Formula; Symmetry; System; Method; Remark; Result; expt.
GePt2S4Se2; P3m1; -; r²SCAN+rVV10; doubtful: the gap is so narrow that the bands may be crossed or inverted; calculated band gap 0.13 eV; -
C14H14N8S4; P21/c, monoclinic; -; r²SCAN+rVV10; -; "E_above_hull 209 meV per atom; cohesive energy of the solid 4.77 eV atom⁻¹; ρ 1.61 g/cm³"; -
Pb6STe5; P-3m1; (10-10) surface, 3.9 Å film; DFT-r2SCAN; -; VBM depth below vacuum 4.63 eV; -
GaMoSbO6; P42nm, tetragonal; -; DFT-r2SCAN; -; mean combined spin moment of each Mo atom and the polarization it induces 2 μB; -
TiGeO4; Cm, monoclinic; neutral point defect V_O (site 1 of 8), 36 atoms per supercell; DD-r²SCANH; -; "calculated widest gap in the density of states around E_F 4.099 eV; calculated energy separation between the highest filled and lowest empty states 4.099 eV"; -
rock salt PbSe; -; -; r²SCAN+D3; -; K_0 54 GPa; bulk modulus 54.1 GPa
Fr2Rh3Se4; Fmmm; -; r²SCAN+rVV10; -; Rh spin moment magnitude (with SOC) 0.73 μB; -
Ti4NiGaN2; P-6m2, hexagonal; point defect In_Ga, on 1 of 4 sublattice sites; PBEsol+DMFT; -; "maximum dynamically screened moment of a d shell in the paramagnetic state 0.115 μB; largest instantaneous d-shell moment m_inst 1.551 μB"; -
BaCa5Te6; C2/m, monoclinic; point defect H_i, defect formation energy minimized over growth conditions; r²SCAN+rVV10 with HSE06 band edges; -; midgap formation energy 1.99 eV; -
La2MgScNi4Ga4; C2/m, monoclinic; -; DFT-HSE06; -; electronic density of states near the Fermi level (within about 0.4 eV) 0.600 states/eV per atom; -
zinc blende AlAs; -; H_i-O_As complex; DFT-r2SCAN; -; metastable (+/2+) charge transition level above the VBM 0.54 eV; -
RbGe3As3; Pnma, orthorhombic; point defect V_Rb, defect formation energy minimized over growth conditions; r²SCAN+rVV10 with HSE06 band edges; -; midgap formation energy 0.14 eV; -
Ti3MoRh2; P4/mmm, tetragonal; -; DFT-r2SCAN; -; "real part of the relative permittivity at 633 nm -2.5; imaginary part of the dielectric function at 633 nm 29"; -
Sr2MnZrO6; Fm-3m, cubic; -; r²SCAN+SOC; -; "MAE density -0.015 MJ/m³; E_MCA -0.012 meV per magnetic atom"; -
KNa2BiCl6; R3, rhombohedral; -; r²SCAN+rVV10; -; "average Bader volume of K 21.3 Å3; average Bader volume of Na 9.2 Å3; average Bader volume of Bi 20.9 Å3; average Bader volume of Cl 35.6 Å3"; -
Ti2GaSn; I-4m2, tetragonal; -; DFT-PBEsol; -; "elastic stiffness constant C13 47.36 GPa; elastic stiffness constant C33 239.8 GPa; elastic stiffness constant C44 58.15 GPa; polarization-averaged intraband plasma energy 3.579 eV; unscreened plasma energy in the basal plane 3.549 eV; intraband plasma energy for polarisation parallel to the c axis 3.638 eV"; -